First-principles data

PbNbNO₂ (I4cm)
functional: DD-RSH-CAM
computed bandgap: 2.2 eV

YPdPtAl (P6₃mc)
functional: r²SCAN
computed bandgap: 0.0 eV

Cr4CoRh (F-43m), 1 + 1 superlattice
functional: HISS
computed bandgap: 0.0 eV

cubic perovskite BZO, under uniaxial strain of +2% in the [001] direction
functional: B3PW91
computed bandgap: 4.8 eV
observed: unstrained BaZrO3 (cubic perovskite, Pm-3m): band gap = 5.3 eV

yttrium tantalate (YTaO₄) (Cmc2₁), under uniaxial strain of +3% in the [001] direction
functional: HSE
computed bandgap: 5.1 eV
observed: YTaO4 (P2/c): optical gap = 5.1 eV (at an unstated temperature, from absorption and luminescence, on a powder)

layered cesium antimony iodide
functional: rVV10
computed bandgap: 1.3 eV
observed: band gap = 2.05 eV (layered perovskite)

Cs4PdP2S8 (P-1)
functional: HSE
computed bandgap: 2.9 eV

Mg₂₄Zn₇RuO₃₂ (Pm3̄m)
functional: DD-r2SCANH with spin-orbit coupling
computed bandgap: 4.3 eV

Si₅C (Imm2)
functional: HSE
remark: doubtful
computed bandgap: 0.2 eV

Cu6Te3S (R3c)
functional: r2SCANh
computed bandgap: 0.0 eV

PuCoAl (Amm2)
functional: r²SCAN
computed bandgap: 0.0 eV

HfTi₂N₂ (Immm), at a pressure of 10 GPa
functional: HISS
computed bandgap: 0.0 eV

Co (Im-3m)
functional: HSE
computed bandgap: 0.0 eV
observed: Co (phase not stated): band gap = 0 eV (a metal, no gap)

YHf₂Al₆ (P6/mmm)
functional: HSE
computed bandgap: 0.0 eV

CuNb2O6 (C2/m)
functional: r2SCAN+U
computed bandgap: 2.1 eV
observed: CuNb2O6 (phase not stated): band gap = 1.9 eV

BeCd₄S₅ (I4̄), (001) plane strained biaxially by +0.75%
functional: r²SCAN
computed bandgap: 2.0 eV